Calculated properties

[DFT (PBEsol)] Cs4SeTe in P4/mmm: shear modulus (Hill average) = 4.80 GPa, Young's modulus (Hill average) = 12.77 GPa, elastic constant C11 = 18.45 GPa, elastic constant C12 = 9.90 GPa, elastic constant C13 = 8.54 GPa
[DFT (r2SCAN)] Zn2TeS in P-4m2 (remark: signs depend on the cell's orientation): piezoelectric strain coefficient (d15) = -0.7 pC/N, piezoelectric strain coefficient (d31) = -0.6 pC/N
[DFT (r2SCAN)] Bi12WMo3Te2O36 in P1: calculated band gap = 2.03 eV
[r²SCAN+rVV10 with HSE06 band edges] GeSi2As3 in C2/m, Si vacancy, site 4i at 0.26 0 0.71 (remark: further charges may be stable): zero phonon line (electron capture at charge 0) = 0.72 eV, relaxation energy (electron capture at charge 0) = 0.13 eV, mean phonon energy (electron capture at charge 0) = 19 meV, lower bound on the Huang Rhys factor (electron capture at charge 0) = 7.0, classical barrier to nonradiative capture (electron capture at charge 0) = 0.65 eV, emission peak if radiative (electron capture at charge 0) = 0.59 eV
[DFT (r2SCAN)] TiFeSi2 in Immm: volume = 12.8 Å³ per atom; vs lab value: TiFeSi2 (Pbam): volume = 13.05 Å³/atom (diffraction)
[DFT (r2SCAN)] TaRh in P4/mmm: absorption of a small sphere in water (400 to 700 nm) = 11 μm²/μm³, absorption of a small sphere in water (700 to 1350 nm) = 6.3 μm²/μm³
[r²SCAN+U+rVV10] MoOF3 in Cm: density = 4.52 g/cm³, energy above competing phases = 2 meV/atom
[DFT (r2SCAN)] BaCuS2 in P4/nmm: quadrupole coupling size (Cu) = 35.9 MHz, highest NQR line (Cu) = 17.9 MHz
[r²SCAN+U+rVV10] MnGe2F6 in C2/c: electrons per atom (filled shells, F 2p) = 5.6, band centre from the valence band top (filled shells, F 2p) = -4.25 eV
[rev-vdW-DF2] SnSi7 in I-42m, -2% (001) biaxial strain: calculated band gap = 0.23 eV
[DFT (r2SCAN)] Ba4SrCa8 in R-3m, (10-11) surface, ending in half a plane of Ca over Sr: work function = 2.53 eV
[r²SCAN+U] HgZnNiF6 in P-31c: electron effective mass = 0.49 electron masses